Calculated properties

CuCr4O12 in C2 was studied in HSE06 hybrid DFT, where its calculated E_g (direct) equals 1.67 eV.

Within HSE06 hybrid DFT, Ge3TeSe2 in P3m1 is found to have a calculated E_g (direct) of 0.82 eV.

CsAgBe2F6 in C2/c was studied in r2SCAN meta-GGA, where its calculated E_g (direct) equals 3.87 eV.

Rb2NaBiCl6 in P2_1/c was studied in HSE06 hybrid DFT, where its calculated E_g (direct) equals 4.97 eV, its calculated fundamental gap including spin–orbit effects equals 3.83 eV and its calculated SOC-corrected minimum direct gap equals 3.83 eV.

Within r2SCAN+rVV10, NaAg2ScBr6 in R3 is found to have a calculated E_g (direct) of 2.50 eV.

Within HSE06 hybrid DFT, C10H17N3O6 in P-1 is found to have a calculated E_g (direct) of 1.88 eV and a calculated fundamental gap including spin–orbit effects of 1.88 eV.

Within r2SCAN+rVV10, C3H6Cl4CuN2O in P2_1/c is found to have a calculated E_g (direct) of 1.14 eV.

Within HSE06 hybrid DFT, MgPo in F-43m is found to have a calculated E_g (direct) of 1.88 eV, a calculated fundamental gap including spin–orbit effects of 1.07 eV and a calculated SOC-corrected minimum direct gap of 1.07 eV.

In the lab, In6S7 (P21/m) shows a band gap of 0.64 eV (single crystal, electrical conductivity and Hall coefficient against temperature). In6S7 (hexaindium heptasulfide) in P2_1/m was studied in HSE06 hybrid DFT, where its calculated E_g (direct) equals 0.81 eV.

Within HSE06 hybrid DFT, EuTc2O8 in P-3m1 is found to have a calculated E_g (direct) of 0.45 eV.

Within HSE06 hybrid DFT, BaNiUS4 in P-1 is found to have a calculated E_g (direct) of 1.66 eV.

Nd2CuTiO6 in P2_1/c was studied in HSE06 hybrid DFT (remark: 4f levels left out), where its calculated E_g (direct) equals 3.34 eV.

C13H13F3N2O2 in P-1 was studied in HSE06 hybrid DFT, where its calculated E_g (direct) equals 4.12 eV and its calculated fundamental gap including spin–orbit effects equals 4.09 eV.

Within HSE06 hybrid DFT, BaCa2V2O8 in R-3 is found to have a calculated E_g (direct) of 5.44 eV and a calculated fundamental gap including spin–orbit effects of 5.39 eV.

AcFeTeO6 in P-31c was studied in HSE06 hybrid DFT, where its calculated E_g (direct) equals 3.82 eV and its calculated fundamental gap including spin–orbit effects equals 3.73 eV.

Measurements on KNiF3 (Pm-3m) find a band gap of 6.2 eV (cubic perovskite, approximate value). Within DFT (PBE), perovskite KNiF3 in Pm-3m is found to have a calculated E_g (direct) of 1.55 eV.